Calculated properties

According to r2SCAN+rVV10, Rb2MnSnSe4 (space group Fddd, no. 70) has a magnetization M of 0.00 μ_B/atom.

At the HSE06 hybrid DFT level, C6H6N4S2 (space group P21/c, no. 14) shows a theoretical smallest valence-to-conduction band separation at the same k-point of 3.62 eV and a bandgap calculated with spin–orbit coupling (SOC) of 3.62 eV.

At the r2SCAN+rVV10 level, LiAlBr4 (space group P-42c) shows an avg. Bader charge (Li) of 0.90 e, an avg. Bader charge (Al) of 2.36 e and an avg. Bader charge (Br) of -0.81 e.

At the r2SCAN+SOC level, holes in Cu2Nb8O21 (space group C2/m, no. 12) (remark: The undoped crystal's own electrons and holes change the coefficient by 10 μV/K or more up to 10¹⁸ per cm³ at 600 K and up to 10¹⁹ at 900 K, and the second set's often at heavier doping and lower temperature too. Those values, of which some even have their sign reversed, hang on the gap, and on giving electrons and holes the same relaxation time. r2SCAN usually makes a gap too narrow. HSE06 gives these bands a gap of 2.09 eV; The holes are so heavy that they may hop rather than move in bands, which the calculation assumes) shows a thermoelectric power at 300 K and a carrier density of 1e+18 cm⁻³ of 768 μV K⁻¹, a thermoelectric power at 300 K and a carrier density of 1e+19 cm⁻³ of 570 μV K⁻¹, a thermoelectric power at 300 K and a carrier density of 1e+20 cm⁻³ of 371 μV K⁻¹ and a thermoelectric power at 300 K and a carrier density of 1e+21 cm⁻³ of 172 μV K⁻¹.

At the PET-MAD-S 1.6 (machine-learned potential) level, AlNbO4 (space group Fd-3m) shows a volume of 12.2 Å³/atom.

According to DFT-LDA, B2 TiAu (space group Pm-3m) (at 7.5 GPa) has a volume of 15.6 Å³/atom. Experimentally, TiAu (Pm-3m) at ambient pressure has a volume of 17.23 Å³/atom (diffraction).

According to PBEsol+DMFT at 600 K with a fixed double counting, paramagnetic, ScCoSn (space group Pnma) has a theoretical paramagnetic-phase band gap from dynamical mean-field theory of 0.0 eV, a DMFT mass enhancement of 1.40, a DMFT electronic specific heat coefficient per formula unit of 5.2 mJ/(mol K²), an instantaneous local moment from dynamical mean-field theory of 1.448 μB and a local magnetic moment at long times in dynamical mean-field theory of 0.27 μB.

At the r2SCANh level, BiCd2SbO6 (space group R3, no. 146) shows a theoretical band gap of 3.26 eV.

At the HSE06 hybrid DFT level, Pd5Te8Se2 (space group Cm) shows a theoretical band gap of 0.00 eV.

At the MGGAC level, the Sc6RuP2(10-10) surface (space group P-62m, no. 189) (6.2 Å film) shows a theoretical band gap of 0.00 eV.

At the r2SCAN+SOC level, In6O (space group R-3m) shows a density of states within about 0.4 eV of the Fermi energy of 0.292 states/eV per atom.

At the HSE06 hybrid DFT level, K2TiBr4I2 (space group C2/m, no. 12) (at 6 GPa) shows a theoretical smallest valence-to-conduction band gap at the same k-point of 1.998 eV.

According to r2SCAN+U, CaNiCoO(PO4)2 (space group Pm, no. 6) has a magnetization M of 0.04 μ_B/atom.

According to r2SCAN meta-GGA, La2RuRh4B4 (space group Fmmm, no. 69) has an ε2 at 0.5 eV excluding the intraband (Drude) term of 22, an ε2 at 0.75 eV excluding the intraband (Drude) term of 30, an ε2 at 1 eV excluding the intraband (Drude) term of 38, an ε2 at 1.25 eV excluding the intraband (Drude) term of 36, an ε2 at 1.5 eV excluding the intraband (Drude) term of 21 and an ε2 at 2 eV excluding the intraband (Drude) term of 26.

At the r2SCAN meta-GGA level, Ti5Ru6Sb (space group Immm, no. 71) shows a reflectivity (450 nm) of 60 %, a reflectivity (550 nm) of 57 %, a reflectivity (633 nm) of 56 % and a reflectivity (650 nm) of 56 %.

At the r2SCAN meta-GGA level, BaAu3Si2 (space group C2/m) shows a principal component of the electric field gradient at the barium site of 2.54 ×10²¹ V/m², an EFG asymmetry (Ba) of 0.13, a magnitude of the Ba quadrupole coupling constant of 14.5 MHz, a highest-frequency Ba NQR line of 7.27 MHz, a principal component of the electric field gradient at the silicon site of 3.52 ×10²¹ V/m² and an EFG asymmetry (Si) of 0.41.

At the r2SCAN+U level, BaTmFe2O5 (space group Pmma, no. 51) shows a volume of 12.8 Å³/atom.

At the r2SCAN+rVV10 level, BaPbSnCl6 (space group P42nm, no. 102) shows a formation energy relative to the convex hull of 109 meV atom⁻¹, a cohesive energy (E_coh) of 3.65 eV atom⁻¹, a crystallographic density Dx of 3.63 g/cc and a heat of formation with spin-orbit effects included of -1.756 eV atom⁻¹.

According to r2SCAN meta-GGA, Ti3VFe2 (space group P4/mmm, no. 123) has a volume of 13.7 Å³/atom.

According to r2SCAN+rVV10, RbK(OH)2 (space group P21, no. 4) has a shear modulus of elasticity of 15 GPa and a modulus of elasticity in tension of 38 GPa.

At the r2SCAN+U level, CoV3O8 (space group P1, no. 1) (at 300 K) shows a force from third-order IFCs as % of that from second-order IFCs at classical thermal displacements of 15, a four-phonon share of heat-carrying phonon scattering in per cent of 9 and a percentage of κ_lat carried by phonon coherences of 15.

At the r2SCAN+U level, FeTe6O13 (space group P-1, no. 2) (remark: without LO-TO splitting) shows a maximum zone-center phonon frequency (no LO-TO splitting) of 780 cm⁻¹.

According to r2SCAN meta-GGA, Sc4GeCSb (space group Cmcm) has a reflectivity (450 nm) of 40 %, a reflectivity (550 nm) of 44 %, a reflectivity (633 nm) of 43 % and a reflectivity (650 nm) of 42 %.

At the r2SCAN meta-GGA level, SnGe3 (space group P-4m2, no. 115) shows a reflectivity (450 nm) of 45 %, a reflectivity (550 nm) of 42 %, a reflectivity (633 nm) of 43 % and a reflectivity (650 nm) of 43 %.